Experimental results

Researchers measured Rb2H2SeCl4O2 (Cmc21, 44 atoms per cell, 296 K, diffraction) and found that its cell volume is 959 Å³.
Researchers measured TbTiGe (P4/nmm, Z = 2, powder X-ray diffraction) and found that its cell volume is 124 Å³.
Researchers measured YFe4Al8 (CeMn4Al8 type (ordered ThMn12), I4/mmm, 26 atoms per cell, X-ray diffraction) and found that its cell volume is 383 Å³.
Researchers measured ZnSeO3 (Pnma, 20 atoms per cell, 295 K, powder XRD) and found that its cell volume is 229 Å³.
Researchers measured KVH2I2O9 (Pbca, 120 atoms per cell, 293 K, diffraction) and found that its cell volume is 1700 Å³.
Researchers measured Co2TiGe (Fm-3m, Z = 4) and found that its cell volume is 196 Å³.
Researchers measured Sn4P3 (hR7, R-3m, hexagonal axes, 21 atoms per cell) and found that its cell volume is 482 Å³.
When Th2Al (tetragonal, I4/mcm, 12 atoms per cell, X-ray diffraction) is measured, the cell volume is 340 Å³.
Researchers measured Ba6Ga5N (trigonal, R-3c, hexagonal axes, 72 atoms per cell) and found that its cell volume is 2270 Å³.
Researchers measured K3HgN5O11 (Pnma, 80 atoms per cell, diffraction) and found that its cell volume is 1230 Å³.
Researchers measured AuSb2 (pyrite type (C2), Pa-3, 12 atoms per cell, X-ray diffraction) and found that its cell volume is 295 Å³.
When N2H10HgC6S4Br2 (P-1, Z = 2, 293 K, diffraction) is measured, the cell volume is 701 Å³.
When CePt5 (P6/mmm, Z = 1, quoted from Pearson's handbooks) is measured, the cell volume is 109 Å³.
Researchers measured Cr2O3 (R-3c, hexagonal axes, Z = 6) and found that its cell volume is 289 Å³.
When LiHg (B2, Pm-3m, 2 atoms per cell) is measured, the cell volume is 35 Å³.
When NbN (Fm-3m, 8 atoms per cell, powder) is measured, the cell volume is 85 Å³.
When Mg3Ce (DO3, Fm-3m, Z = 4) is measured, the cell volume is 410 Å³.
Researchers measured AgReO4 (I41/a, Z = 4, 295 K, neutron powder diffraction) and found that its cell volume is 341 Å³.
When KC4SO3F9 (P-1, Z = 2, 173 K, diffraction) is measured, the cell volume is 473 Å³.
Researchers measured Nb3Sn (Pm-3n, Z = 2) and found that its cell volume is 148 Å³.
When LiCrSe2 (P-3m1, Z = 1, 300 K, neutron powder diffraction) is measured, the cell volume is 73 Å³.
When KNaSiF6 (Pnma, 36 atoms per cell, diffraction) is measured, the cell volume is 502 Å³.
When KInTe2 (I4/mcm, Z = 4) is measured, the cell volume is 536 Å³.
Researchers measured Cr2O3 (eskolaite, α-Al2O3 type, R-3c, hexagonal axes, Z = 6, 299 K, X-ray diffraction) and found that its cell volume is 289 Å³.